crystal, space group, case, expt., theory, remark, result
PbCdYb2, Fm-3m, -, -, DFT-r2SCAN, -, states at the Fermi level per eV per atom of its element (Yb 5d) 0.51; states at the Fermi level per eV per atom of its element (Yb 4f) 0.23; states at the Fermi level per eV per atom of its element (Cd 4d) 0.003; states at the Fermi level per eV per atom of its element (Pb 6s) 0.044; states at the Fermi level per eV per atom of its element (Pb 6p) 0.072
Sn3PdLa2, Pmm2, -, -, DFT-r2SCAN, -, "electrons per atom (filled shells, La 5d) 2.1; band centre from the Fermi level (filled shells, La 5d) -2.16 eV; electrons per atom (filled shells, La 4f) 0.2; band centre from the Fermi level (filled shells, La 4f) -1.57 eV; electrons per atom (filled shells, Pd 4d) 9.3; band centre from the Fermi level (filled shells, Pd 4d) -3.25 eV"
Cs2NaMnO4, P21/m, -, -, r2SCAN+U, -, nearest neighbours (Mn–O) 1.69 Å; nearest neighbours (Na–O) 2.32 Å; nearest neighbours (Cs–O) 3.04 Å
In5As3Se3, Cm, -, -, DFT-HSE06, -, calculated least direct gap 0.99 eV
tetragonal TiBaO3, -, native Ti interstitial, -, DFT-HSE06, "By its imaginary polar vibration the perfect crystal would distort at 0 K, and these numbers are for the undistorted form", transition level above valence band (+4/+3) 2.17 eV; transition level below conduction band (+4/+3) 1.18 eV
Cu3HfSc2, Cmmm, -, -, DFT-r2SCAN, -, elastic constant (C44) 56.3 GPa; elastic constant (C55) 55.1 GPa; elastic constant (C66) 33.7 GPa
Zr4IrCu, Cmmm, -, -, DFT-r2SCAN, -, states at Fermi level with spin-orbit coupling 0.43 per eV per atom; cohesive energy with spin-orbit coupling 5.86 eV/atom
Cs2Au5In8, P3m1, spin-orbit: if heavy, -, "Ziman's formula (on r2SCAN's electron-phonon coupling, with PBEsol's spin-orbit correction)", -, "rise of the phonon-limited resistivity with temperature at 300 K in r2SCAN, with any correction for spin-orbit coupling 0.341 % per K"
TaCr2/Si(111) contact, -, -, -, r2SCAN with HSE06 band edges, this method failed its lab check, electron barrier 0.51 eV; hole barrier 0.61 eV
Mg2Si0.257Sn0.743, Fm-3m, randomly mixed alloy, -, DFT-r2SCAN, -, mixing energy 11.3 meV/atom; interaction parameter 0.177 eV per shared site; density 3.25 g/cm³; volume above Vegard's law 0.2 %
Fm-3m Ba2MgWO6(100) on P4/nmm BaZrN2(001), -, -, -, r2SCAN+rVV10, -, work of separation 3.02 J/m²; shortest distance across 2.00 Å; interface dipole 2.86 eV
NiSb3P6O24, R3, -, -, r2SCAN+U, -, elastic constant (C15) 1.3 GPa
FeSr2O3Br, P4/nmm, inner-shell 3d5/2 electrons of Sr atoms, -, r2SCAN+U, -, binding energy from the valence band top 132.10 eV
VCrO3, P1, -, -, r2SCAN+U shifted to the HSE06 gap, -, calculated onset above band gap 0.01 eV; onset of direct absorption at 10 per μm 2.85 eV; direct absorption at 589 nm 0.00 per μm; efficiency of an ideal solar cell 0.5 μm thick by direct absorption 12.5 %
alpha-AlBaF5, -, absolute temperature 300 K, -, DFT-r2SCAN, -, frequency below which heat is carried in 100 nm grains (50%) 53 cm-1; frequency below which heat is carried in 100 nm grains (90%) 325 cm-1
R-3m Bi(0001) on I4/mcm TlSe(100), -, -, -, r2SCAN+rVV10, -, shortest distance across 3.00 Å; interface dipole -0.62 eV
monazite-type CeAsO4, -, -, -, r2SCAN+U, -, energy above hull 6 meV/atom; density 5.66 g/cm³
Am2TiO4, I4/mmm, -, -, r2SCAN+U, -, absorption of a small sphere in water (400 to 700 nm) 14 μm²/μm³; absorption of a small sphere in water (700 to 1350 nm) 12 μm²/μm³
ScZn3, P63/mmc, -, -, DFT-r2SCAN, -, mean Bader basin volume (Sc) 11.5 Å³; mean Bader basin volume (Zn) 17.6 Å³
Pt7Co, Fm-3m, -, -, PET-OMat-S (machine-learned potential), -, bulk modulus 222 GPa
TiMnHgI6, P312, -, -, r2SCAN+U+rVV10, -, "sizes of spin moments (with spin-orbit coupling, Mn) 4.58 μB; sizes of spin moments (with spin-orbit coupling, Ti) 1.56 μB"
TaAlO4, C2/m, Ta-site Co, -, r2SCAN with HSE06 band edges, -, transition level above valence band (+2/+1) 0.54 eV; transition level below conduction band (+2/+1) 5.21 eV; transition level above valence band (+1/0) 1.21 eV; transition level below conduction band (+1/0) 4.54 eV; transition level above valence band (0/-1) 1.66 eV; transition level below conduction band (0/-1) 4.08 eV
Tl2AlCr2Te6, C2/m, -, -, r2SCAN+rVV10, -, net magnetic moment 0.51 μB/atom
Pt3CoCa2, R-3m, -, -, HISS, not the ground state, lowest optical phonon at the zone centre (negative if imaginary) 64.47 cm⁻¹
IrEuSi3, I4mm, -, -, DFT-r2SCAN, -, formation energy -0.77 eV/atom
Ta2C(01-11) deposited on ZnSe(110), -, -, -, r2SCAN+rVV10, this method failed a lab check: work of separation, work of separation 1.53 J/m²
tungstenite (WS2), P6_3/mmc, defect pair of a W vacancy and a H interstitial defect, -, DFT-HSE06, v_W(-3) may not be converged, binding energy (positive if they attract) (Fermi level at the conduction band's bottom) 1.99 eV
ordered PbS0.5Se0.5, I4_1/amd, 2 GPa, -, DFT (LDA), -, lowest optical phonon at the zone centre (negative if imaginary) 38.91 cm⁻¹
ZnCN2, R-3m, -, -, DFT-r2SCAN, -, hole mass (in the ab plane) 1.1 m_e; hole mass (along c) 0.61 m_e
MoCr4Pt, F-43m, -, -, DFT-r2SCAN, -, mean Bader charge (Mo) 0.30 e; mean Bader charge (Cr) 0.26 e; mean Bader charge (Pt) -1.32 e
Ca2Mn2O7, P-1, -, -, r2SCAN+U, -, mean Bader basin volume (Ca) 11.9 Å³; mean Bader basin volume (Mn) 7.4 Å³; mean Bader basin volume (O) 14.5 Å³
Mo2ZrO8, C2/m, -, Mo2ZrO8 (C2/c): volume 13.00 Å³/atom (diffraction), r2SCAN+D4, -, volume 15.8 Å³/atom